First-principles data

According to r2SCAN+rVV10, Tl3GaTh2Te6 [C2/m] has a volume of 35.8 Å³/atom.
According to r²SCAN, VCo4Ga3 [Cmcm] (at 2.5 GPa) has a volume of 11.5 Å³/atom.
At the PET-OMat-S+D3(BJ) (machine-learned potential) level, Ca4N2HBr [R-3m] shows a volume of 17.7 Å³/atom.
Experimentally, NbTe4 (P4/mcc) has a volume of 27.67 Å³/atom (diffraction). According to N12, NbTe4 [P4/mcc] has a volume of 28.3 Å³/atom.